Computed values

Task: estimate the r²SCAN result for Nb3Au (Pm-3n) (remark: the magnetic order is undecided).
Answer: net moment 0.17 μB per atom

When Fe2MnAl (Fm-3m) is measured, the saturation moment per atom is 0.395 μB (magnetization).
Q: What does r²SCAN give for intermetallic Fe2MnAl (P4/mmm)?
A: The net moment is 0.95 μB per atom.

Task: estimate the r2SCAN+U result for actinium copper ruthenium oxide (Ac3Cu2RuO9) (C2/m).
Answer: net moment 0.00 μB per atom

Q: What does r2SCAN+rVV10 give for Sc2SiTe5 (P-31m)?
A: The net moment is 0.00 μB per atom.

Task: estimate the r²SCAN result for intermetallic Nb3Mn2Al3 (Immm).
Answer: net moment 0.00 μB per atom

Q: What does r2SCAN+rVV10 give for AgGe2Te3 (P-3m1)?
A: The net moment is 0.00 μB per atom.

Q: What does N12 give for intermetallic Zr2Fe3Co (P63/mmc) (using the Nb2Fe3Co cell parameters)?
A: The net moment is 0.21 μB per atom.

Q: What does r²SCAN give for rubidium cobalt oxide (Rb5Co2O4) (P-1)?
A: The net moment is 0.00 μB per atom.

Task: estimate the r2SCAN+U+rVV10 result for rubidium plutonium vanadium chloride (RbPuVCl6) (P-31c).
Answer: net moment 0.00 μB per atom

Task: estimate the r²SCAN result for Sc6MnNi (Aea2).
Answer: net moment 0.00 μB per atom

Q: What does rev-vdW-DF2 give for vanadium telluride (VTe2) (P63mc) (+2.25% (0001) biaxial strain, out-of-plane dimension fixed) (remark: doubtful)?
A: The net moment is 0.31 μB per atom.

Task: estimate the r²SCAN result for barium lanthanum iridium oxide (Ba2LaIrO6) (C2/m) (ε_biax = +1% in the (001) plane).
Answer: net moment 0.20 μB per atom

Task: estimate the r²SCAN result for zinc gallium tin nitride (ZnGa2SnN4) (I-4).
Answer: net moment 0.00 μB per atom

Task: estimate the r2SCAN+rVV10 result for Hg3Al6Ge2SiAs12 (I222).
Answer: net moment 0.00 μB per atom

Task: estimate the r²SCAN result for strontium titanium oxide (Sr4Ti4O11) (Amm2).
Answer: net moment 0.10 μB per atom

Task: estimate the r²SCAN result for Rb2BaPuF8 (I-4m2).
Answer: net moment 0.33 μB per atom

Q: What does LDA give for rhombohedral As?
A: The net moment is 0.00 μB per atom.

Task: estimate the vdW-DF-C09 result for the (100) surface of ReCr2O6 (P42/mnm) (9.0 Å film).
Answer: net moment 0.67 μB per atom

Task: estimate the r2SCAN+rVV10 result for RbNd2PTe2 (P-3m1) (remark: 4f moments left out).
Answer: net moment 0.00 μB per atom

Q: What does r²SCAN give for lead titanium oxide (Pb2TiO4) (Pnma)?
A: The net moment is 0.00 μB per atom.

Task: estimate the PBEsol+SOC result for Er2Si2O7 (C2/m).
Answer: net moment 0.52 μB per atom

Q: What does r2SCANh give for HgZn15Ti16O48 (R3)?
A: The net moment is 0.00 μB per atom.

Q: What does r2SCAN+rVV10 give for Ca2BiF (P21/c)?
A: The net moment is 0.00 μB per atom.

In experiments on UAuSb2 (P4/nmm), the saturation moment per atom is 0.2 μB (1.9 K, spontaneous magnetization).
Task: estimate the r²SCAN result for UAuSb2 (P4/nmm).
Answer: net moment 0.66 μB per atom

Task: estimate the optB86b-vdW result for uranium cobalt phosphide (UCoP2) (P4/nmm).
Answer: net moment 0.30 μB per atom

Q: What does r²SCAN give for copper manganese telluride (Cu2MnTe4) (Imma)?
A: The net moment is 0.47 μB per atom.

Task: estimate the LDA result for zirconium zinc germanide (Zr5ZnGe3) (P63/mcm).
Answer: net moment 0.00 μB per atom

Q: What does GGA-PBEsol give for Mn4SiGe3 (R3)?
A: The net moment is 0.51 μB per atom.

Q: What does r²SCAN give for EuNiN (P42/mmc)?
A: The net moment is 2.00 μB per atom.

Task: estimate the r²SCAN result for manganese iron silicide (MnFeSi) (Pnma).
Answer: net moment 1.68 μB per atom

Task: estimate the r2SCAN+U result for NaCrAs2O7 (C2).
Answer: net moment 0.00 μB per atom

Task: estimate the r2SCAN+rVV10 result for FeSc2RuTe6 (P4/mmm).
Answer: net moment 0.04 μB per atom